Simulation summary

crystal; symmetry; case; method; remark; result; measured
FeO₃Rb₂; P2₁/m; -; r2SCAN+U; -; "mass per unit volume 4.48 g/cm^3; energy above the lowest-energy combination of other phases 55 meV/atom"; -
O₆PdPt₂Zn; Cmmm; -; DFT (r2SCAN); -; average volume per atom 11.1 Å³ per atom; -
CaIrSi₂; Cmcm; -; anisotropic Eliashberg theory in PBEsol; -; critical temperature within the anisotropic Migdal–Eliashberg formalism 3.1 K; -
CoO₄V; Cmmm; -; hybrid DFT (HSE06); -; formation energy -1.75 eV/atom; -
Si: silicon with 3 Au added and 1 Si removed, in charge state −1, structure e5d485; -; -; PBEsol; -; energy relative to the starting structure -0.17 eV; -
fluorite-type strontium chloride; Fm3̄m; under 1.5 GPa pressure; DFT (PBEsol); -; theoretical smallest valence-to-conduction band gap at the same k-point 5.309 eV; SrCl2 (Fm-3m) at ambient pressure: band gap 7.5 eV (Cl K and L2)
NiHfS2; Pnma; -; DFT (r2SCAN); -; formation energy -1.31 eV/atom; -
Mg₂Se₄Si; Fd3̄m; -; HSEsol; -; theoretical smallest valence-to-conduction band gap at the same k-point 0.888 eV; -
AgCuLu₂Se₄; P2/m; -; DFT (r2SCAN); -; total magnetic moment per atom 0.00 Bohr magnetons per atom; -
NaBiS2; R-3m; -; DFT (r2SCAN); -; average volume per atom 24.0 Å³ per atom; -
PbCdOF2; Cmcm; -; r2SCAN+rVV10; -; total magnetic moment per atom 0.00 Bohr magnetons per atom; -
rock-salt AgCl; Fm-3m; -; HSEsol; -; theoretical band-gap energy 2.22 eV; band gap 3.0 eV
GeInTi₃; Pm3̄m; -; DFT (PBEsol); -; isotropic Poisson ratio (VRH) 0.309; -
tetragonal sodium thiophosphate; -; -; DFT (r2SCAN); -; average volume per atom 21.3 Å³ per atom; volume 21.44 Å³/atom (300 K, diffraction)
cobalt metaborate; I4̄; -; r2SCAN+U; -; total magnetic moment per atom 0.00 Bohr magnetons per atom; -
Pd₂SrTl₂; I4/mmm; -; DFT (r2SCAN); -; "mass per unit volume 9.34 g/cm^3; energy of cohesion 3.24 eV/atom; density of states at the Fermi level 0.38 per eV per atom"; -
Ga3Li; Pm-3m; -; DFT (PBEsol); doubtful; mean Fermi velocity ⟨v_F⟩ 12.39 10⁵ m/s; -
Ba2CoSbO6; C2/c; -; PBE+U; -; formation energy -2.19 eV/atom; -
Ba₂Se₆Th; I4₁/amd; -; r2SCAN+rVV10; -; formation energy -1.79 eV/atom; -
rock-salt tantalum monocarbide; Fm3̄m; biaxially strained by -0.8% in the (001) plane; DFT (PBEsol); -; "lowest Γ-point phonon frequency excluding acoustic modes (imaginary reported as negative) 547.6 cm⁻¹; phonon resistivity ρ_ph perpendicular to c at T = 300 K 13.37 μΩ cm; ρ_c (phonon-limited, 300 K) 15.68 μΩ cm; e-ph coupling constant 0.736; electron mean free path at 300 K 5.037 nm"; "unstrained TaC (Fm-3m): resistivity 25 μΩ cm (295 K, handbook value); unstrained TaC (rock salt, Fm-3m): electron–phonon coupling constant 0.65 (powder, by McMillan's formula, specific heat and Tc with McMillan formula)"
PSc₂Y₇; R3̄m; -; DFT (r2SCAN); -; "mass per unit volume 4.06 g/cm^3; energy above the lowest-energy combination of other phases 77 meV/atom; energy of cohesion 4.33 eV/atom; density of states at the Fermi level 0.70 per eV per atom"; -
CaCu₅; P6/mmm; constrained to the YCu₅ lattice; DFT (PBEsol); -; "average DOS within approximately ±0.2 eV of the Fermi level 0.428 states/eV per atom; free-carrier plasma energy averaged over all directions 6.668 eV; intraband plasma energy for polarisation parallel to the basal plane 5.756 eV; c-axis Drude plasma frequency 8.192 eV; orientation-averaged ρλ product 8.944 10⁻¹⁶ Ω m²; resistivity–mean free path product in the basal plane 11.18 10⁻¹⁶ Ω m²"; -
Y2Cl3; C2/m; -; r2SCAN+D4; -; "mass per unit volume 3.65 g/cm^3; energy above the lowest-energy combination of other phases -59 meV/atom"; -
RbTe; P6̄2m; -; DFT (r2SCAN); -; total magnetic moment per atom 0.00 Bohr magnetons per atom; -